Calculated properties

In the lab, VMoO5 (P4/n) shows a volume of 13.30 Å³/atom (diffraction).
Q: What does RPBE give for VMoO5 in P4/n?
A: The average volume per atom is 17.8 Å3/atom.

Q: What does DFT-r2SCAN give for GeSb2Ti5 in I4/mcm, tetragonal?
A: The average volume per atom is 17.5 Å3/atom.

In experiments on NH4NaMnP2O7·3H2O (Cc), the volume is 9.02 Å³/atom (diffraction).
Task: estimate the r2SCAN+U result for NH4NaMnP2O7·3H2O in Cc, monoclinic.
Answer: average volume per atom 8.9 Å3/atom

Q: What does SCAN give for Co2NiTi in P4/mmm, tetragonal (at a pressure of 7.5 GPa) (remark: doubtful)?
A: The average volume per atom is 11.1 Å3/atom.

As measured, unstrained O2Si (P42/mnm) has a volume of 7.76 Å³/atom (diffraction).
Q: What does non-SCC DFTB (tight binding) give for stishovite (O2Si) in P4_2/mnm, tetragonal (-1% [100] uniaxial strain)?
A: The average volume per atom is 7.5 Å3/atom.

Q: What does r2SCAN+rVV10 give for Br5Cs2NaPb in Cmc2_1, orthorhombic?
A: The average volume per atom is 37.2 Å3/atom.

Task: estimate the DFT-r2SCAN result for Bi2Er6Mn in P-62m, hexagonal.
Answer: average volume per atom 27.8 Å3/atom

Q: What does r2SCAN+U give for GeVF5 in C2/c?
A: The average volume per atom is 14.1 Å3/atom.

Task: estimate the DFT-PBEsol result for KO2Sm in R-3m, rhombohedral (+0.75% [11-20] uniaxial strain).
Answer: average volume per atom 16.6 Å3/atom

Q: What does PET-MAD-S 1.6 (machine-learned potential) give for Mo4Si3W in I4/mcm, tetragonal?
A: The average volume per atom is 14.3 Å3/atom.

Task: estimate the DFT-HSE06 result for Zr6Ge2N in P-31m.
Answer: average volume per atom 20.3 Å3/atom

Q: What does DFT-r2SCAN give for B2Cr5Si in I4/mcm, tetragonal (treated as non-magnetic)?
A: The average volume per atom is 9.9 Å3/atom.

Q: What does DFT (LDA) give for Na2LiMoF6 in Fm-3m?
A: The average volume per atom is 11.8 Å3/atom.

Q: What does DFT-r2SCAN give for AsFeMn3P3 in Pm, monoclinic?
A: The average volume per atom is 12.9 Å3/atom.

Q: What does r2SCAN+rVV10 give for RaSrBiI in R3m?
A: The average volume per atom is 45.2 Å3/atom.

As measured, AlNi (Pm-3m) has a volume of 11.96 Å³/atom (diffraction).
Q: What does PBE0 give for B2 AlNi in Pm-3m, cubic?
A: The average volume per atom is 11.8 Å3/atom.

Task: estimate the r2SCAN+rVV10 result for ordered CdTe0.75S0.25 in Pmn2_1, orthorhombic.
Answer: average volume per atom 32.0 Å3/atom

Task: estimate the DFT-r2SCAN result for CrN2W in Cmcm, orthorhombic.
Answer: average volume per atom 10.2 Å3/atom

Q: What does r2SCAN+rVV10 give for I3OsPr3 in P2_1/m, monoclinic?
A: The average volume per atom is 35.5 Å3/atom.

Q: What does DFT-r2SCAN give for C3Nb2Zr2 in R3m, rhombohedral?
A: The average volume per atom is 13.6 Å3/atom.

Measurements on FeKO2 (Pbca) find a volume of 15.55 Å³/atom (diffraction).
Q: What does MS2 give for FeKO2 in Pbca, orthorhombic?
A: The average volume per atom is 15.5 Å3/atom.

Task: estimate the r2SCAN+rVV10 result for Cs4RbNaBi2 in P-6m2.
Answer: average volume per atom 50.5 Å3/atom

Task: estimate the DFT-r2SCAN result for Nb3PdTi6 in P2_1/m, monoclinic.
Answer: average volume per atom 17.1 Å3/atom

Task: estimate the DFT-HSE06 result for Cd2GeP4Sn in I-4, tetragonal.
Answer: average volume per atom 24.0 Å3/atom